Simulation summary

Crystal  Space group  System  Theory  Remark  Result  measured
Cmcm NiB(010) on R-3m B6P(10-11)  -  -  r2SCAN+rVV10  this method failed a lab check: work of separation  W_sep 2.41 J m-2  -
BaGeAs2O8  C2/m  -  HSE  -  calculated direct gap E_g,dir 5.173 eV  -
SrLaSe2  P4/mmm  -  r2SCAN+rVV10  -  main component V_zz of the EFG tensor at Sr 0.51 ×10²¹ V/m²; η of the EFG at Sr 0.00; magnitude of C_Q(Sr) 3.78 MHz; highest nuclear quadrupole resonance frequency of strontium 0.631 MHz; main component V_zz of the EFG tensor at La 1.15 ×10²¹ V/m²; η of the EFG at La 0.00  -
zinc blende GaN  -  -  SCAN  -  unit-cell edge length a 4.498 Å  a = 4.511 Å (cubic)
Y5Pt2In  I4/mcm  -  r²SCAN  -  Y 4d projected DOS at the Fermi level (states/eV per Y atom) 1.16; Pt 5d projected DOS at the Fermi level (states/eV per Pt atom) 0.15; In 5s projected DOS at the Fermi level (states/eV per In atom) 0.026; In 5p projected DOS at the Fermi level (states/eV per In atom) 0.72  -
ScCo4Al  #216  -  r²SCAN  -  net spin moment 1.0 Bohr magnetons per atom  -
CsCrP2Se4S3  #5  -  r2SCAN+rVV10  -  net spin moment 0.0 Bohr magnetons per atom  -
Ba2SrIn2As4  C2/m  -  r2SCAN+D3(BJ)-ATM+SOC  doubtful: it includes the strain energy of another functional's geometry  formation energy from the elements -1.1 eV atom⁻¹  -
Ta2AlC MAX phase  -  T/K = 300  r²SCAN  metallic, and in good metals electrons carry most of the heat; the lattice part leaves out scattering by electrons, so may be too high  Wiedemann–Franz electronic thermal conductivity at 300 K 55 W/m·K; lattice thermal conductivity (k_L) 40 W/m·K; isotopically pure κ_ph 40 W/m·K; lattice thermal conductivity at a grain size of 100 nm 19 W/m·K; lattice heat diffusivity 17 mm²/s; C_V 2.36 MJ/(m³ K); heat-capacity-weighted phonon–phonon linewidth in per cent of frequency 0.44  thermal conductivity 28.4 W/(m K) (298 K)
MgAl2O4(100) on a Sr3Sn2O7(100) substrate  -  -  r2SCAN+rVV10  -  closest atomic contact across the interface 1.79 Å  -
Pt2Au  #139  -  r²SCAN  -  CIE 1976 lightness 87; color coordinate a* 1; b* coordinate in CIELAB colour space 4; C* value in CIELAB color space 5  -
C10H16CoO10  #2  -  r2SCAN+U+rVV10  -  E_hull 147 meV per atom; ρ 1.89 g cm⁻³  -
La2ScFeO6  #2  neutral interstitial Li atom (Li_i), supercell of 30 atoms  PBEsol+DMFT  not the ground state  largest long-lived d-shell local moment in the paramagnetic state 4.738 μB; max. d-shell μ_inst 4.763 μB  -
Sr5Sb4  #64  -  r2SCAN+rVV10  -  shear modulus G 19.9 GPa; E-modulus 50.4 GPa; Poisson ratio 0.27; ρ 4.84 g cm⁻³; bulk modulus of elasticity 36.5 GPa; universal elastic anisotropy index 0.71  -
PtTiTe2  #14  -  r2SCAN+rVV10  -  E_hull 79 meV per atom; cohesive energy E_c 4.71 eV atom⁻¹; ρ 8.26 g cm⁻³; ΔH_f (incl. SOC) -0.679 eV atom⁻¹  -
Ni15PtGe4  P4/mmm  -  r²SCAN  -  NN Ni–Ge separation 2.49 Å; Ni–Ni nearest-neighbor distance 2.49 Å; NN Ni–Pt separation 2.52 Å  -
Cs2Cd3Te4  Ibam  (011) surface  r2SCAN+rVV10  -  γ_surf 0.3 J m-2  -
Y2Ir2Ga  Immm  -  r²SCAN  -  single-crystal elastic constant C11 212 GPa; single-crystal elastic constant C12 111 GPa; single-crystal elastic constant C13 104 GPa; single-crystal elastic constant C22 243 GPa; single-crystal elastic constant C23 66.8 GPa; single-crystal elastic constant C33 189 GPa  -
Li3CaVN3  R-3  -  r2SCAN shifted to the HSE06 gap  -  ordinary-ray index of refraction at a wavelength of 589 nm 2.45; refractive index for 589 nm light polarised parallel to the c-axis 2.40  -
MgZr2H6  #166  element: H  r2SCAN, harmonic  -  minimum optical phonon frequency at q = 0 (r2SCAN, imaginary given as negative) 115 1/cm; r2SCAN maximum zone-center phonon frequency without the nonanalytic correction 1482 1/cm; lowest r2SCAN phonon frequency at zone-boundary points q = G/2 (negative if imaginary) 69 1/cm; largest-magnitude imaginary frequency in the r2SCAN phonon spectrum (shown as negative, 0 if none) 0 1/cm; highest lattice vibrational frequency from the r2SCAN meta-GGA 1482 1/cm; avg. phonon freq. (DFT, r2SCAN) 804 1/cm  -
Pd2RuO6  #136  -  r²SCAN  -  4d-projected electron count per Pd site in the occupied bands 7.9; band center ε_4d − E_F of occupied Pd states -4.47 eV; 4d-projected electron count per Ru site in the occupied bands 5.8; band center ε_4d − E_F of occupied Ru states -3.71 eV; 2p-projected electron count per O site in the occupied bands 4.8; band center ε_2p − E_F of occupied O states -4.28 eV  -
SrY5  #8  -  r²SCAN  -  Sr 4d projected DOS at the Fermi level (states/eV per Sr atom) 0.55; Y 4d projected DOS at the Fermi level (states/eV per Y atom) 0.93  -
LiTl3Cr2Cl9  #164  -  r2SCAN+U  -  unsigned on-site spin magnetic moment (Cr, w/ SOC) 3.12 μB; spin contribution to the total magnetic moment with SOC 7.00 μB per formula unit  -
BaAuSeF  Cmme  -  r²SCAN  -  hole Fröhlich mass 0.57 m_0; Fröhlich-model mass m* of conduction electrons 0.58 m_0  -
rutile SnO2  P42/mnm  +1.6% uniaxial strain along [110]  HSE  -  calculated band gap 2.8 eV  unstrained SnO2 (P42/mnm): band gap 3.6 eV (300 K, optical)
KAuO2  #63  -  HSE06+BSE  -  E_b (lowest direct exciton) 2.255 eV  -
monolayer Sb2Te3 on VSe2  -  -  r2SCAN+rVV10  -  work of separation without relaxation 0.290 J m-2; vertical separation d_z at the interface 3.42 Å; contact work function 5.23 eV; vacuum level shift on adding the 2D layer -0.366 eV  -
(001) Rb2ZnBr4 surface  #14  outermost layer Br, subsurface Rb, from the bulk band edges  r2SCAN+rVV10  -  surface IP 6.4 eV  -
Sr2FePtO6  P21/c  -  r2SCAN+U  -  density of states at the Fermi energy 0.32 per eV per atom  -
Sr2Ge2Bi  P4/mbm  -  r2SCAN+rVV10  -  Bader partial charge averaged over Sr sites 1.35 e; Bader partial charge averaged over Ge sites -1.07 e; Bader partial charge averaged over Bi sites -0.55 e  -
C13H8AgF3N4O3S2  #2  -  r2SCAN+rVV10 shifted to the HSE06 gap  -  refractive index at 589 nm for light polarized at 28° to b 1.59; n(589 nm) at 32° from c 1.93; refractive index at 589 nm for light polarized at 34° to a 2.18  -
AuSH  #39  -  r2SCAN+rVV10  -  E_hull 0.0 meV per atom; cohesive energy E_c 3.20 eV atom⁻¹; ρ 7.14 g cm⁻³; ΔH_f (incl. SOC) -0.112 eV atom⁻¹  -